monoclinic manganese(IV) selenite (Mn(SeO3)2) [No. 14], (001)-oriented surface, terminated by O over Se, from the bulk band edges; hybrid DFT (HSE06); valence band maximum below the vacuum level 9.04 eV
KTiVF6 [C2/c]; r²SCAN+U; AFM ordering temperature (TN) 4.7 K; mean-field ordering temperature 14 K; Weiss temperature -0.41 K; energy span of the magnon dispersion 7.3 meV; max. magnon speed 0.83 km/s; lowest spin-wave speed c_min 0.09 km/s
Sr2Si5N8 [Pmn21]; DFT (r2SCAN); 44 component of the elastic stiffness tensor in Voigt notation 112 GPa; 55 component of the elastic stiffness tensor in Voigt notation 106 GPa; 66 component of the elastic stiffness tensor in Voigt notation 53.0 GPa
rhombohedral Mg2 O9 Ta2 Zr1 [No. 167]; hybrid DFT (HSE06); formation energy -3.04 eV atom⁻¹
Y2AuGa8 [P4/mmm]; DFT (r2SCAN); occupation n_4d per Y atom 2.4; centre of gravity of the occupied Y 4d states with respect to the Fermi energy -2.97 eV; occupation n_5d per Au atom 9.4; centre of gravity of the occupied Au 5d states with respect to the Fermi energy -6.33 eV; occupation n_4s per Ga atom 1.1; centre of gravity of the occupied Ga 4s states with respect to the Fermi energy -6.35 eV
Mg0.375Ni0.625TiO3 [No. 148], randomly substituted solid solution; r²SCAN+U; mixing energy -1.1 meV atom⁻¹; mixing enthalpy interaction parameter -0.023 eV per shared site; calculated density 4.62 g/cc; unit-cell volume increase over the Vegard value 0.0 %
orthorhombic Ba1 Ga2 Mg4 [No. 65]; DFT (r2SCAN); interband imaginary permittivity ε″ at 0.5 eV 49; interband imaginary permittivity ε″ at 0.75 eV 37; interband imaginary permittivity ε″ at 1 eV 27; interband imaginary permittivity ε″ at 1.25 eV 26; interband imaginary permittivity ε″ at 1.5 eV 23; interband imaginary permittivity ε″ at 2 eV 21
monoclinic C9H20Cl4N4O2Si [No. 4]; r²SCAN+rVV10; occupation n_2p per C atom 2.9; mean energy of the filled carbon 2p states measured from the valence band edge -5.01 eV; occupation n_2p per O atom 4.7; mean energy of the filled oxygen 2p states measured from the valence band edge -4.57 eV; occupation n_3p per Cl atom 5.2; mean energy of the filled chlorine 3p states measured from the valence band edge -2.27 eV
Mg2Zn3S5 [I-4m2], on the lattice of Mg2Zn3Se5; DFT (PBEsol) (remark: without LO-TO splitting); top zone-centre optical mode 353 cm^-1
ScInGaCoO6 [R3]; PET-OMat-S (machine-learned potential); stiffness matrix element C44 88.09 GPa; isotropic Poisson ratio (VRH) 0.295; polycrystalline longitudinal sound velocity 6.997 km/s; transverse elastic wave velocity in the polycrystal 3.771 km/s; elastic Debye temperature θD 565.1 K
rhombohedral Br6 Cs3 V1 [No. 167]; hybrid DFT (HSE06); calculated band gap 2.86 eV
hexagonal Er1 Pd1 Tl1 [No. 189]; DFT (r2SCAN); atomic volume 21.5 A^3/atom; vs experiment: volume = 21.24 Å³/atom (diffraction)
orthorhombic In1 La2 Ru2 [No. 71]; DFT (r2SCAN); reflectance (λ = 450 nm) 55 %; reflectance (λ = 550 nm) 53 %; reflectance (λ = 633 nm) 55 %; reflectance (λ = 650 nm) 55 %
rhombohedral Pt2 Si1 Sr1 [No. 166]; isotropic Eliashberg theory in r²SCAN; isotropic Eliashberg Tc 1.5 K
HoRuGa3 [Pm-3m]; DFT (r2SCAN); superconducting critical temperature Tc at μ* = 0.10 without 4f magnetic moments 0.62 K; superconducting critical temperature Tc at μ* = 0.16 without 4f magnetic moments 0.00 K
monoclinic Al1 Ga1 Ge1 La1 Pd1 [No. 5]; DFT (r2SCAN); density of states N(E) averaged over approximately EF ± 0.4 eV 0.252 states/eV per atom; energy of mixing ΔE_mix (reference states: LaPdGa2Ge and LaPdAl2Ge, both in space group Imm2) 14.14 meV atom⁻¹